Computed values

r²SCAN run on Co2FeHf3N in Fd-3m, #227 finished: B0 = 188 GPa
r2SCAN+rVV10 run on Al2GaSe3 in P-31m, #162 finished: D_calc = 4.00 g cm⁻³, energy relative to competing phases = 68 meV/atom, E_coh = 3.87 eV per atom
GGA-PBEsol run on AlAgS2 in R-3m, #166, ε_biax = +2% in the (0001) plane, all other strains zero finished: strain energy per atom = 6.462 meV/atom, average in-plane stress (tensile positive) = 2.716 GPa
r²SCAN run on ZnSr2SbO6 in R-3, #148 finished: DOS at EF with SOC = 0.51 per eV per atom
r²SCAN run on Sn4NbTi in I4/mcm, #140 finished: density of states at the Fermi level = 0.65 per eV per atom
r2SCAN+rVV10 run on BaAg2HfSe4 in I222 finished: G = 11.6 GPa, elastic modulus = 31.6 GPa, Poisson ratio = 0.36, D_calc = 6.36 g cm⁻³, bulk modulus of elasticity = 35.9 GPa, universal elastic anisotropy index = 0.89
r²SCAN run on As3S4Cl in Pmn21, #31 finished: net magnetization = 0.00 Bohr magnetons per atom
HISS run on CaPS3, neutral phosphorus vacancy in a sheet, cell size N_atoms = 40 (remark: doubtful) finished: calculated maximum gap around the Fermi energy = 1.730 eV
r²SCAN run on La2O6S in C2/c, #15 finished: conduction-band effective mass = 2.00 m_e
r2SCAN with HSE06 band edges run on Sr6YAlB6O18 in R-3, #148, magnesium dopant on an yttrium site (remark: further charges may be stable) finished: no. of unpaired electrons for defect charge 0 = 1, no. of unpaired electrons for defect charge -1 = 0.00
PET-MAD-S 1.6 (machine-learned potential) run on Ga2ScLa in P4/mmm, #123, under uniaxial strain of +0.5% in the [001] direction finished: V/N = 22.4 A^3/atom
mTASK run on ScP in P-6m2, #187, under uniaxial strain of +1.5% in the [11-20] direction finished: D(E) averaged from about 0.2 eV below to about 0.2 eV above EF = 0.054 states/eV per atom
r²SCAN run on AlTi4Hf in Cmmm, #65 finished: nearest-neighbour Ti–Ti distance = 2.87 angstrom, nearest-neighbour Hf–Al distance = 2.93 angstrom, nearest-neighbour Hf–Ti distance = 2.93 angstrom
r²SCAN run on Ni2Pt6Zn in P42/mnm finished: abs(m_spin) on Ni (SOC) = 0.91 μB, abs(m_spin) on Pt (SOC) = 0.15 μB, net spin moment μS from a spin-orbit calculation = 2.52 μB per formula unit
r2SCAN+rVV10 run on Bi4Mg2Sr3 in C2/m, #12 finished: volume-normalised absorption cross-section of a small spherical particle in water over 400–700 nm = 6.3 μm²/μm³, volume-normalised absorption cross-section of a small spherical particle in water over 700–1350 nm = 1.8 μm²/μm³
r2SCAN+rVV10 run on CsNaHg2Br6 in R-3 finished: average QTAIM charge of Cs = 0.88 e, average QTAIM charge of Na = 0.87 e, average QTAIM charge of Hg = 0.78 e, average QTAIM charge of Br = -0.55 e
r²SCAN run on Sn2Zn3K2Sb6 in I-4, #82 finished: κph,a (300 K, r2SCAN BTE) = 0.79 W/mK, BTE-calculated b-direction phonon thermal conductivity κph at 300 K in r2SCAN = 0.79 W/mK, κL along c at 300 K (r2SCAN-BTE) = 0.65 W/mK, phonon mean free path at 50% cumulative lattice thermal conductivity at 300 K (BTE, r2SCAN) = 45.8 nm, isotopically pure average lattice thermal conductivity at 300 K (r2SCAN, BTE) = 0.74 W/mK, four-phonon contribution to the total scattering rate of heat-carrying phonons at 300 K (BTE, r2SCAN) = 10.2 %
r²SCAN run on 2H-WSe2, W 4f core level, reference: tungsten, in space group 229 finished: EB measured from E_VBM = 31.86 eV, XPS chemical shift = 0.46 eV, initial-state term of the binding energy shift ΔEB = 0.35 eV, core-hole screening contribution to the binding energy shift = 0.11 eV
r²SCAN run on TiCoIr6 in P4/mmm finished: EFG Vzz (Ti) = -0.24 ×10²¹ V/m², asymmetry parameter η of the Ti EFG tensor = 0.00, magnitude of the Ti quadrupole coupling constant = 1.41 MHz, highest nuclear quadrupole resonance frequency of titanium = 0.302 MHz
r2SCAN+U run on CoNa2TeO6 in Cc, #9 finished: valence-band separation Ev1 − Ev2 within the VBM spin channel = 0.01 eV
r²SCAN run on AlPtLi2 in F-43m, #216 finished: V/N = 13.6 A^3/atom; vs expt.: volume 13.47 Å³/atom (diffraction)
GGA-PBEsol run on TaP2 in Immm, #71 (remark: doubtful) finished: electron-phonon coupling strength λ = 0.130, average distance an electron travels between collisions at 300 K = 18.93 nm
r2SCAN + SOC run on TmMgGa in P-62m, electrons (remark: The undoped crystal's own electrons and holes change the coefficient by 10 μV/K or more up to 10²¹ per cm³ at 300 K, up to 10²¹ at 600 K and up to 10²¹ at 900 K, and the second set's often at heavier doping and lower temperature too. Those values hang on the overlap, and on giving electrons and holes the same relaxation time. r2SCAN can close a real gap. In the DFT code and without spin-orbit coupling, HSE06 gives these bands no gap) finished: maximum PF/τ at 300 K = 4.6 ×10¹⁰ W/(m K² s), maximum PF/τ at 600 K = 17 ×10¹⁰ W/(m K² s), maximum PF/τ at 900 K = 28 ×10¹⁰ W/(m K² s)
r²SCAN run on InZn2Ag3 in Pmmn, #59 finished: EFG Vzz (Zn) = 2.66 ×10²¹ V/m², asymmetry parameter η of the Zn EFG tensor = 0.59, magnitude of the Zn quadrupole coupling constant = 7.83 MHz, highest nuclear quadrupole resonance frequency of zinc = 2.22 MHz, EFG Vzz (In) = -3.26 ×10²¹ V/m², asymmetry parameter η of the In EFG tensor = 0.40